Calculations on Be2(BO3)(OH)·H2O [P1] with r2SCAN+rVV10 yield a crystal density of 2.09 g/cm³, an E_compound − E_competing phases of -1 meV per atom and an E_coh per atom of 5.37 eV/atom. Measurements on Be2(BO3)(OH)(H2O) (berborite) find a density of 2.05 g/cm³. With DFT-r2SCAN, we obtain for RbPtAs [#198] a crystal density of 7.54 g/cm³, an E_compound − E_competing phases of 21 meV per atom, an E_coh per atom of 3.71 eV/atom and a D(EF) of 0.21 per eV per atom. With DFT-PBEsol, we obtain for PtSn2 [#225] (cell parameters taken from PtAl2) an electronic DOS in a window of about ±0.2 eV centered on the Fermi energy of 0.288 states/eV per atom, a Fermi-surface average of vF of 7.438 10⁵ m/s, an orientationally averaged unscreened plasma frequency of 5.575 eV and a mean ρ0 × λ over crystal directions of 15.43 10⁻¹⁶ Ω m². With DFT-r2SCAN, we obtain for fcc zirconium an electron-phonon resistivity at 300 K of 34.7 uOhm cm. As measured, Zr (hexagonal, P63/mmc) has a resistivity of 40.5 μΩ cm (273 K, large crystals, mean value). With DFT-HSE06, we obtain for NaAg2PS4 [#121] an average volume per atom of 22.8 Å³ per atom. With DFT-r2SCAN, we obtain for CaLu4Au5 [Cmcm] an E_f of -0.91 eV/atom. With DFT-r2SCAN, we obtain for Na2BiAuO4 [P-1] a calculated smallest valence-to-conduction band separation at the same k-point of 1.81 eV. Calculations on B2 RuZr [#221] with DFT-PBEsol (remark: without LO-TO splitting) yield a highest optical phonon frequency at Γ of 192 1/cm. Calculations on cubic CsVF3 with r2SCAN+U yield an E_f of -3.04 eV/atom. With DFT (LDA), we obtain for SnGeSi4 [#119] an isotropic shear modulus μ (Hill approximation) of 55.43 GPa, a VRH Young's modulus of 135.6 GPa, an elastic constant C11 of 163.6 GPa, an elastic constant C12 of 27.65 GPa and an elastic constant C13 of 53.57 GPa. Calculations on SrSnBr4 [#129] with rVV10 yield a calculated minimum direct band gap of 2.633 eV. Calculations on Sc2InN3 [#139] with TPSS (remark: doubtful: it includes the strain energy of another functional's geometry) yield an E_f of -1.23 eV/atom. Calculations on an atomically thin sheet of 1T-tantalum disulfide (1 monolayer) with PBE+D3(BJ) yield a cleavage energy of 0.59 J m⁻². With r2SCAN+U, we obtain for Li3MoF6 [#146] an E_f of -3.02 eV/atom. With DFT-r2SCAN, we obtain for Ca2Pd4P3 [I-4m2] a magnetization M of 0.00 μ_B/atom. Calculations on face-centered cubic iridium with DFT-PBEsol yield an average volume per atom of 14.1 Å³ per atom. In the lab, Ir (Fm-3m) shows a volume of 14.15 Å³/atom (diffraction). Calculations on IrPS [Pmn21] (start: r²SCAN) with GW (G₀W₀@r2SCAN) yield a calculated electronic band gap of 1.87 eV. With the Bethe-Salpeter equation (on r2SCAN's bands), we obtain for Rb2ZrS3 [Cmcm] a BSE binding energy of the lowest singlet exciton of 0.688 eV, a splitting between the lowest singlet and the lowest bright exciton of 0.000 meV, a total oscillator strength per unit volume of the lowest-energy bright exciton of 0.70 per nm³, an oscillator strength of the first bright exciton along its strongest polarization direction of 2.1 per nm³ and a ΔEST of 89.3 meV. Calculations on Tl2ZrF6 [#225] with r2SCAN+rVV10 yield a shear modulus of 6 GPa and a Young's modulus (Y) of 16 GPa. Calculations on LuZrF7 [#4] with DFT-r2SCAN yield an E_f of -4.18 eV/atom. With DFT-PBEsol, we obtain for CrPb2 [P6222] a magnetization M of 1.36 μ_B/atom. Calculations on PON (phosphorus oxynitride) [#46] with r2SCAN+rVV10 yield a crystal density of 2.27 g/cm³, an E_compound − E_competing phases of 40 meV per atom and an E_coh per atom of 5.01 eV/atom. With r2SCAN+U, we obtain for Ni2CrO3 [Immm] an average volume per atom of 9.6 Å³ per atom. With PBE+D3(BJ), we obtain for CdI2-type MgBr2 [P-3m1] (-1% biaxial strain in the (0001) plane) a min. optical phonon freq. at Γ (imag. as negative) of 93.53 1/cm, a mean electronic dielectric constant ε∞ of 3.457 and a direction-averaged n(0) of 1.859.